Calculated properties

Q: What does PBEsol give for Nb2CAs MAX phase?
A: The ρ_calc is 8.070 g cm⁻³, the mean nearest-neighbour distance is 2.323 angstrom, the length of lattice vector a is 3.302 angstrom, the unit cell dimension c is 11.89 angstrom and the mean distance between the arsenic site and the 6 closest atoms is 2.656 angstrom.
As measured, it has a density of 8.05 g/cm³ and a = 3.322, c = 11.911 Å (293 K, powder XRD).

Q: What does PBEsol give for trigonal AlNbC2 in P3m1, No. 156?
A: The E_f is 0.04 eV/atom.

Task: estimate the r2SCAN result for hexagonal antiperovskite NaBa3N.
Answer: intrinsic resistivity at 300 K 38.0 μΩ·cm
In experiments on NaBa3N (P63/mmc), the resistivity is 240 μΩ cm (293 K, ideal resistivity).

Task: estimate the r2SCAN+rVV10 result for KWO3(OH)·H2O in P21.
Answer: E_f -1.77 eV/atom

Task: estimate the PBE result for anti-CdI2-type Ta2C (remark: without LO-TO splitting).
Answer: highest-frequency Γ mode without LO–TO splitting 649 cm-1

Task: estimate the r2SCAN result for tetragonal Na2CdGeO4 in I-4, No. 82.
Answer: ρ_calc 4.22 g cm⁻³, ΔE vs. competing phases 17 meV/atom and cohesive energy Ec 4.07 eV/atom

Q: What does HSE06 give for tetragonal CaAg2SnPo4 in I-42m, No. 121?
A: The calculated E_gap is 0.55 eV.

Task: estimate the LDA result for a Sc atom occupying a W lattice site in trigonal ordered W0.5Mo0.5Se2 in P-3m1, No. 164 (substitution level 1/6) (remark: doubtful).
Answer: net μ_spin per cell 0.001 μ_B and maximum local spin moment 0.000 μ_B

Q: What does r2SCAN give for BPSe4 in I-4 (remark: doubtful: it includes the strain energy of another functional's geometry)?
A: The E_f is -0.13 eV/atom.

Task: estimate the r2SCAN, of the electrons alone, at long wavelengths result for tetragonal Na2SrSnS4 in I-42m, No. 121.
Answer: index of refraction 2.053 and optical birefringence 0.035

Q: What does WC give for LaSn2Pb in P4/mmm?
A: The longitudinal wave speed cL in a polycrystal is 3.336 km s⁻¹, the S-wave velocity of the polycrystalline material is 1.790 km s⁻¹ and the θD from elastic constants is 196.3 K.

Task: estimate the r2SCAN result for trigonal ScVO4 in P3_112, No. 151.
Answer: atomic volume 14.6 Å³/atom
In the lab, ScVO4 (I41/amd) shows a volume of 11.72 Å³/atom (diffraction).

Q: What does PET-MAD-S 1.6 (machine-learned potential) give for epsilon-ZrH2 in I4/mmm, No. 139 (remark: doubtful: it relaxed to a cell whose proportions differ from the given one's by over 8%)?
A: The bulk modulus B is 95 GPa.
As measured, it has a bulk modulus of 119 GPa (body-centred tetragonal, powder, synchrotron X-ray diffraction in diamond anvil cell).

Task: estimate the r2SCAN result for Li2Sb in P-62m.
Answer: total magnetic moment per atom 0.00 μB per atom

Q: What does AM05 give for cubic TiWRuAl in F-43m, No. 216?
A: The lowest q = 0 optical phonon frequency ν_opt (minus sign if imaginary) is 58.74 cm-1.

Q: What does r2SCAN give for tetragonal LiSrBi2 in P4/nmm, No. 129?
A: The ρ_calc is 7.01 g cm⁻³, the ΔE vs. competing phases is 95 meV/atom and the total density of states (TDOS) at EF is 0.58 per eV per atom.

Task: estimate the r2SCAN, against HSE06's band edges result for an interstitial H atom in rhombohedral LiSmS2 in R-3m, No. 166 (remark: 4f levels left out).
Answer: deepest defect level measured from the nearest band edge 0.65 eV, Hi donor level below the CBM 0.65 eV and acceptor level above the VBM 1.97 eV

Q: What does PBE give for hcp Re (external pressure of 2 GPa) (remark: without LO-TO splitting)?
A: The highest-frequency Γ mode without LO–TO splitting is 113 cm-1.

Task: estimate the r2SCAN result for trigonal Ti(SeO3)2 in P-3, No. 147 (window: 700 1400).
Answer: position of the strongest Raman peak between 700 and 1400 cm⁻¹ 929 cm-1, scattering efficiency S of the strongest band at Raman shifts from 700 to 1400 cm⁻¹ 5.3 10⁻⁹ per cm and steradian, total Raman scattering efficiency in the 700–1400 cm⁻¹ range (excluding LO modes) 5.3 10⁻⁹ per cm and steradian, contribution of the strongest Raman mode between 700 and 1400 cm⁻¹ to the total peak area above 50 cm⁻¹ (without longitudinal optical modes) 0.0 % and ω_max(Γ) without LO-TO splitting 929 cm-1

Task: estimate the r2SCAN result for cubic LiIrIn2 in Fm-3m, No. 225.
Answer: E_f -0.40 eV/atom

Q: What does r2SCAN give for monoclinic BaSrCaAs2 in P2_1/m, No. 11?
A: The calculated E_gap is 1.71 eV.

Task: estimate the r2SCAN+U+rVV10 result for monoclinic CdMnWI7 in C2, No. 5.
Answer: total magnetic moment per atom 0.00 μB per atom

Q: What does PBEsol give for cubic ScRhPdPb in F-43m, No. 216?
A: The atomic volume is 17.4 Å³/atom.

Q: What does r2SCAN+rVV10 give for Pd2Ag3Au4 in Cm?
A: The total magnetic moment per atom is 0.00 μB per atom.